Computed values

crystal  space group  case  lab value  theory  volume per atom [A^3/atom]
Ga4PAs2Sb  P-4m2, no. 115  -  -  DFT-LDA  23
SrInClBr2  P21/m  -  -  HSE  36
Cd3BeS4  I-42m, no. 121  -  -  r2SCAN+rVV10  22
La3ZnSn2  P4/mmm, no. 123  -  -  GGA-PBEsol  28
ZnMgO (86.7% Zn)  P63mc, no. 186  substitutionally disordered alloy  -  r²SCAN  12
L10 TiRh  -  -  volume 14.60 Å³/atom (diffraction)  rev-vdW-DF2  15
InIBr  C2, no. 5  -  -  r2SCAN+rVV10  40
SrMgZn2Ga  Imm2, no. 44  -  -  PET-OMAD-S (machine-learned potential)  21
titanium(IV) selenide  Fd-3m, no. 227  -  TiSe2 (P-3m1): volume 21.60 Å³/atom (diffraction)  r²SCAN  23
YCrNi6  P4/mmm, no. 123  -  -  r²SCAN  12
Hf2SSeTe2  Pm, no. 6  -  -  r2SCAN+rVV10  27
BaRuAs  P4/nmm  -  -  r²SCAN  29
VW2CN2  C2, no. 5  -  -  r2SCAN+D3(BJ)-ATM  10
NiAg6  R-3m  -  -  PET-OMat-S (machine-learned potential)  17
Cu2BeSiSeS3  Pc, no. 7  -  -  HSE  18
Ta4Nb7  P-1, no. 2  -  -  PET-MAD-S 1.6 (machine-learned potential)  18
Rb3U3Ge2O13  P-62c, no. 190  -  volume 16.68 Å³/atom (293 K, diffraction)  r2SCAN+U  17
ZrMn12  C2  -  -  r²SCAN  15
Hf2Te5  P21/m  -  -  r2SCAN+rVV10  31
NaLi2LuP2  P-3m1  -  -  r2SCANh  17
ZrTi2N  Cmmm, no. 65  -  -  r²SCAN  15
LaMn2Sn2  I4/mmm, no. 139  -  -  PET-OMat-S (machine-learned potential)  24
Hf5AuSn3  P63/mcm  no spin  -  r²SCAN  21
PdRhIn2  Fm-3m  -  -  r²SCAN  17
NaCuInGaTe4  I-4  -  -  HSE  32
La2Au3Ga2  Cmcm, no. 63  -  -  r²SCAN  23
monoclinic Nb6C5  -  -  volume 12.00 Å³/atom (diffraction)  r²SCAN  12
magnesium boronitride  P4/mmm, no. 123  +1.5% biaxial strain in the (100) plane  unstrained Mg3BN3 (P63/mmc): volume 12.46 Å³/atom (diffraction)  WC  11
Ce2IrPtSi2  Imm2  1 + 1 superlattice  -  r²SCAN  20
OsTlO3  R-3, no. 148  -  -  GGA-PBEsol  16
Mg6RuZn12  R-3, no. 148  -  -  r²SCAN  16
MgBe2P2  P-3m1, no. 164  -  -  GGA-PBEsol  14